First-principles data

Compound	Space group	Theory	Compression modulus [GPa]	expt.
monoclinic AlCoLa	C2/m	DFT (r2SCAN)	59	-
tetragonal In₈Mg	I4/mmm	DFT (r2SCAN)	44	-
monoclinic Ga₂ZnSe₂S₂	C2	DFT (r2SCAN)	48	-
hexagonal ZrScN	P6̄m2	PET-MAD-S 1.6 (machine-learned potential)	122	-
triclinic C₁₀H₉NO₅S	P1̄	r²SCAN+rVV10	12	-
Y2MnF8	C2/m	r²SCAN+U	90	-
tetragonal AlNb₂Sb₃	P4̄m2	DFT (r2SCAN)	122	-
rhombohedral AlPd₃Mg₃	R3̄m	DFT (r2SCAN)	97	-
triclinic C₉H₁₄AgN₃O₅	P1̄	r²SCAN+rVV10	18	-
NiCuAs	P4/nmm	DFT (r2SCAN)	137	-
tetragonal Pt₃CaP	P4/nmm	DFT (r2SCAN)	154	-
YFe4Ge2	Pnnm	DFT (r2SCAN)	118	-
zavaritskite (bismuth oxide fluoride)	-	DFT (r2SCAN)	101	-
cubic Ni₆Mg₂N	Fm3̄m	DFT (r2SCAN)	167	-
Sr2Cr3As2O2	I4/mmm	DFT (r2SCAN)	76	-
calcia	-	r²SCAN+rVV10	120	bulk modulus = 111 GPa (300 K)
tetragonal Al₄Au₃AgCa₂	P4̄m2	DFT (r2SCAN)	86	-
InTe	R-3m	r²SCAN+rVV10	23	InTe (I4/mcm): bulk modulus = 28.7 GPa (high-pressure diffraction)
monoclinic Sn₂PtSr₃O₉	P2₁/c	DFT (r2SCAN)	167	-
cubic Pt₆ZrTb	Fm3̄m	DFT (r2SCAN)	215	-
cubic Ti₄Pd₃CaO₁₂	Im3̄	DFT (r2SCAN)	232	-
tetragonal In₃Pd₁₂Fe	P4/mmm	DFT (r2SCAN)	165	-
tetragonal Co₂NiCu₅	I4/mmm	PET-OMat-S (machine-learned potential)	158	-
rhombohedral ordered ScSe₀.₅S₀.₅	R3m	DFT (r2SCAN)	97	-